DFT results

LDA run on cubic ordered Cd0.75Hg0.25Se [No. 215] finished: αV/3 (300 K) = 2.463 ×10⁻⁶ K⁻¹, Grüneisen γ(300 K) = 0.295, isobaric heat capacity Cp at T = 300 K = 48.12 J/(mol K), entropy (298.15 K) = 87.70 J/(mol K)
PBE run on B1 LiF finished: αV/3 (300 K) = 34.05 ×10⁻⁶ K⁻¹, Grüneisen γ(300 K) = 1.749, isobaric heat capacity Cp at T = 300 K = 43.18 J/(mol K), entropy (298.15 K) = 36.96 J/(mol K); vs measured: linear thermal expansion coefficient 32.7 10⁻⁶/K (NaCl structure, 300 K, X-ray), Grüneisen parameter 1.66, heat capacity 41.92 J/(mol K) (293 K), standard entropy 35.9 J/(mol K) (cubic, 298 K)
PET-OMAD-S (machine-learned potential) run on cubic ordered Mg0.75Zn0.25Te [No. 215] finished: αV/3 (300 K) = 5.327 ×10⁻⁶ K⁻¹, Grüneisen γ(300 K) = 0.490, isobaric heat capacity Cp at T = 300 K = 47.38 J/(mol K), entropy (298.15 K) = 79.54 J/(mol K)
PET-OMAD-S (machine-learned potential) run on cubic ordered LiBr0.25Cl0.75 [No. 221] finished: αV/3 (300 K) = 38.71 ×10⁻⁶ K⁻¹, Grüneisen γ(300 K) = 1.748, isobaric heat capacity Cp at T = 300 K = 49.26 J/(mol K), entropy (298.15 K) = 64.06 J/(mol K)
PET-OMAD-S (machine-learned potential) run on Na4ICl3 [Pm-3m] finished: αV/3 (300 K) = 45.64 ×10⁻⁶ K⁻¹, Grüneisen γ(300 K) = 1.866, isobaric heat capacity Cp at T = 300 K = 208.40 J/(mol K), entropy (298.15 K) = 339.20 J/(mol K)
PET-OMAD-S (machine-learned potential) run on rock salt ScP [No. 225] finished: αV/3 (300 K) = 11.31 ×10⁻⁶ K⁻¹, Grüneisen γ(300 K) = 1.659, isobaric heat capacity Cp at T = 300 K = 44.82 J/(mol K), entropy (298.15 K) = 46.84 J/(mol K)
PBEsol run on face-centered cubic Pd finished: αV/3 (300 K) = 10.30 ×10⁻⁶ K⁻¹, Grüneisen γ(300 K) = 2.209, isobaric heat capacity Cp at T = 300 K = 25.60 J/(mol K), entropy (298.15 K) = 35.88 J/(mol K); vs measured: linear thermal expansion coefficient 11.2 10⁻⁶/K, Grüneisen parameter 2.18 (at normal volume (V/V0 = 1)), heat capacity 25.8 J/(mol K) (273 to 373 K, mean, 99.5% commercial purity), standard entropy 8.9 cal/(mol K) (298 K)
PBEsol run on rhombohedral NbV2B6 [No. 166] finished: αV/3 (300 K) = 5.663 ×10⁻⁶ K⁻¹, Grüneisen γ(300 K) = 1.576, isobaric heat capacity Cp at T = 300 K = 142.65 J/(mol K), entropy (298.15 K) = 104.22 J/(mol K)
PET-OMAD-S (machine-learned potential) run on zinc blende BSb finished: αV/3 (300 K) = 4.869 ×10⁻⁶ K⁻¹, Grüneisen γ(300 K) = 0.825, isobaric heat capacity Cp at T = 300 K = 37.82 J/(mol K), entropy (298.15 K) = 43.44 J/(mol K)
PBEsol run on cubic Mo [No. 229] finished: αV/3 (300 K) = 4.978 ×10⁻⁶ K⁻¹, Grüneisen γ(300 K) = 1.642, isobaric heat capacity Cp at T = 300 K = 23.79 J/(mol K), entropy (298.15 K) = 28.79 J/(mol K); vs measured: linear thermal expansion coefficient 5.2 10⁻⁶/K (bcc), Grüneisen parameter 1.6 (bcc, 293 K), heat capacity 24.1 J/(mol K) (bcc, 293 K), standard entropy 28.66 J/(mol K) (298 K)
PBEsol run on tetragonal ordered AgAl0.5In0.5Te2 [No. 82] finished: αV/3 (300 K) = 5.641 ×10⁻⁶ K⁻¹, Grüneisen γ(300 K) = 0.628, isobaric heat capacity Cp at T = 300 K = 96.20 J/(mol K), entropy (298.15 K) = 178.08 J/(mol K)
PBEsol run on SrMg2Sb2 [C2/m] finished: αV/3 (300 K) = 14.01 ×10⁻⁶ K⁻¹, Grüneisen γ(300 K) = 1.284, isobaric heat capacity Cp at T = 300 K = 120.80 J/(mol K), entropy (298.15 K) = 188.40 J/(mol K)
PBE run on NaI [Fm-3m] finished: αV/3 (300 K) = 47.30 ×10⁻⁶ K⁻¹, Grüneisen γ(300 K) = 1.882, isobaric heat capacity Cp at T = 300 K = 53.00 J/(mol K), entropy (298.15 K) = 100.22 J/(mol K); vs measured: linear thermal expansion coefficient 48 10⁻⁶/K (NaCl type), Grüneisen parameter 1.744 (rock salt, single crystal, 300 K, thermodynamic), heat capacity 52.5 J/(mol K) (cubic, single crystal), standard entropy 98.53 J/(mol K) (298 K)
PBEsol run on AlB2-type VB2 [P6/mmm] finished: αV/3 (300 K) = 5.402 ×10⁻⁶ K⁻¹, Grüneisen γ(300 K) = 1.470, isobaric heat capacity Cp at T = 300 K = 45.63 J/(mol K), entropy (298.15 K) = 30.78 J/(mol K); vs measured: linear thermal expansion coefficient 7.5 10⁻⁶/K (293 to 1273 K), heat capacity 48.6 J/(mol K) (hexagonal), standard entropy 30.12 J/(mol K) (298.15 K)
PET-OMAD-S (machine-learned potential) run on K4ICl3 [Pm-3m] finished: αV/3 (300 K) = 48.07 ×10⁻⁶ K⁻¹, Grüneisen γ(300 K) = 1.941, isobaric heat capacity Cp at T = 300 K = 212.24 J/(mol K), entropy (298.15 K) = 380.48 J/(mol K)
PBEsol run on cubic ordered YSb0.75P0.25 [No. 221] finished: αV/3 (300 K) = 12.06 ×10⁻⁶ K⁻¹, Grüneisen γ(300 K) = 1.715, isobaric heat capacity Cp at T = 300 K = 48.70 J/(mol K), entropy (298.15 K) = 74.44 J/(mol K)
PBEsol run on orthorhombic Ru3OsAl8 [No. 71] finished: αV/3 (300 K) = 8.050 ×10⁻⁶ K⁻¹, Grüneisen γ(300 K) = 1.712, isobaric heat capacity Cp at T = 300 K = 262.1 J/(mol K), entropy (298.15 K) = 268.4 J/(mol K)
PBEsol run on BaMg2Sb2 [C2/m] finished: αV/3 (300 K) = 13.42 ×10⁻⁶ K⁻¹, Grüneisen γ(300 K) = 1.271, isobaric heat capacity Cp at T = 300 K = 121.15 J/(mol K), entropy (298.15 K) = 195.20 J/(mol K)
PBEsol run on cubic ZnSe finished: αV/3 (300 K) = 7.069 ×10⁻⁶ K⁻¹, Grüneisen γ(300 K) = 0.793, isobaric heat capacity Cp at T = 300 K = 47.52 J/(mol K), entropy (298.15 K) = 72.50 J/(mol K); vs measured: linear thermal expansion coefficient 7.8 10⁻⁶/K (polycrystal, CVD), Grüneisen parameter 0 (zincblende, low-temperature limit, from thermal expansion), heat capacity 49 J/(mol K) (polycrystal, CVD), standard entropy 16.8 cal/(mol K) (298 K)
PBEsol run on NaCl-type LaP, at 2 GPa finished: αV/3 (300 K) = 7.767 ×10⁻⁶ K⁻¹, Grüneisen γ(300 K) = 1.329, isobaric heat capacity Cp at T = 300 K = 47.52 J/(mol K), entropy (298.15 K) = 65.60 J/(mol K); vs measured: LaP (Fm-3m) at ambient pressure: heat capacity 44.36 J/(mol K) (single crystal, 300 K, relaxation calorimetry)
PBEsol run on B2 ZnAu [Pm-3m] finished: αV/3 (300 K) = 21.54 ×10⁻⁶ K⁻¹, Grüneisen γ(300 K) = 3.479, isobaric heat capacity Cp at T = 300 K = 52.28 J/(mol K), entropy (298.15 K) = 94.64 J/(mol K); vs measured: linear thermal expansion coefficient 19.9 10⁻⁶/K (298 K), heat capacity 52.6 J/(mol K) (298 K)
PBEsol run on villiaumite (NaF) finished: αV/3 (300 K) = 32.01 ×10⁻⁶ K⁻¹, Grüneisen γ(300 K) = 1.565, isobaric heat capacity Cp at T = 300 K = 47.28 J/(mol K), entropy (298.15 K) = 51.58 J/(mol K); vs measured: linear thermal expansion coefficient 36 10⁻⁶/K (293 K), Grüneisen parameter 1.51 (298 K), heat capacity 49.2 J/(mol K), standard entropy 51.2 J/(mol K) (cubic, 298 K)
PET-OMAD-S (machine-learned potential) run on cubic PdAuCu6 [No. 225] finished: αV/3 (300 K) = 15.39 ×10⁻⁶ K⁻¹, Grüneisen γ(300 K) = 2.405, isobaric heat capacity Cp at T = 300 K = 196.08 J/(mol K), entropy (298.15 K) = 276.00 J/(mol K)
PBEsol run on cubic C [No. 227], at 9 GPa finished: αV/3 (300 K) = 0.906 ×10⁻⁶ K⁻¹, Grüneisen γ(300 K) = 0.717, isobaric heat capacity Cp at T = 300 K = 6.099 J/(mol K), entropy (298.15 K) = 2.315 J/(mol K); vs measured: C (diamond, Fd-3m) at ambient pressure: linear thermal expansion coefficient 1 10⁻⁶/K (below 500 C), Grüneisen parameter 1.1 (298 K, from expansion), heat capacity 6.06 J/(mol K) (298 K), standard entropy 2.4 J/(mol K) (298 K)
PBEsol run on In3GaP4 [P-43m] finished: αV/3 (300 K) = 4.751 ×10⁻⁶ K⁻¹, Grüneisen γ(300 K) = 0.646, isobaric heat capacity Cp at T = 300 K = 180.08 J/(mol K), entropy (298.15 K) = 246.80 J/(mol K)
PBEsol run on rock salt CsF finished: αV/3 (300 K) = 34.73 ×10⁻⁶ K⁻¹, Grüneisen γ(300 K) = 1.777, isobaric heat capacity Cp at T = 300 K = 51.30 J/(mol K), entropy (298.15 K) = 92.40 J/(mol K); vs measured: linear thermal expansion coefficient 31.7 10⁻⁶/K, Grüneisen parameter 1.49 (NaCl structure, 298 K, thermal expansion data), heat capacity 12.21 cal/(mol K) (298 K), standard entropy 92.8 J/(mol K) (298 K)
PBEsol run on zinc blende GaP [No. 216] finished: αV/3 (300 K) = 4.925 ×10⁻⁶ K⁻¹, Grüneisen γ(300 K) = 0.700, isobaric heat capacity Cp at T = 300 K = 43.76 J/(mol K), entropy (298.15 K) = 52.42 J/(mol K); vs measured: linear thermal expansion coefficient 5.3 10⁻⁶/K (cubic), Grüneisen parameter 0.76 (high-temperature value, thermal expansion), heat capacity 43.903 J/(mol K) (zincblende, 300 K), standard entropy 12.9 cal/(mol K) (sphalerite, 298 K, from cell with black phosphorus, emf)
PBEsol run on rock salt CaO [No. 225], at 16 GPa finished: αV/3 (300 K) = 6.408 ×10⁻⁶ K⁻¹, Grüneisen γ(300 K) = 1.291, isobaric heat capacity Cp at T = 300 K = 40.08 J/(mol K), entropy (298.15 K) = 33.88 J/(mol K); vs measured: CaO (Fm-3m) at ambient pressure: linear thermal expansion coefficient 13 10⁻⁶/K (mean value up to 1200 C), Grüneisen parameter 1.27, heat capacity 42 J/(mol K) (single crystal, 298 K); CaO (cubic, Fm-3m) at ambient pressure: standard entropy 9.5 cal/(mol K)
PET-OMAD-S (machine-learned potential) run on cubic ordered Zn0.75Cd0.25S [No. 215] finished: αV/3 (300 K) = 5.989 ×10⁻⁶ K⁻¹, Grüneisen γ(300 K) = 0.699, isobaric heat capacity Cp at T = 300 K = 45.56 J/(mol K), entropy (298.15 K) = 62.16 J/(mol K)
PBE run on Na2O [Fm-3m] finished: αV/3 (300 K) = 27.88 ×10⁻⁶ K⁻¹, Grüneisen γ(300 K) = 1.497, isobaric heat capacity Cp at T = 300 K = 69.81 J/(mol K), entropy (298.15 K) = 77.01 J/(mol K); vs measured: heat capacity 68.2 J/(mol K) (C1 type, 298 K), standard entropy 72.8 J/(mol K) (298 K)
PET-OMAD-S (machine-learned potential) run on fcc Hf finished: αV/3 (300 K) = 2.161 ×10⁻⁶ K⁻¹, Grüneisen γ(300 K) = 0.377, isobaric heat capacity Cp at T = 300 K = 24.67 J/(mol K), entropy (298.15 K) = 51.12 J/(mol K); vs measured: Hf (P63/mmc): Grüneisen parameter 0.98, standard entropy 44 J/(mol K) (298 K); Hf (hexagonal, P63/mmc): heat capacity 26.1 J/(mol K); Hf (phase not stated): linear thermal expansion coefficient 5.9 10⁻⁶/K (polycrystal, 273 to 1273 K, iodide crystal bar)
PBEsol run on B2 TiRu, at 9 GPa finished: αV/3 (300 K) = 5.303 ×10⁻⁶ K⁻¹, Grüneisen γ(300 K) = 1.573, isobaric heat capacity Cp at T = 300 K = 45.52 J/(mol K), entropy (298.15 K) = 49.72 J/(mol K)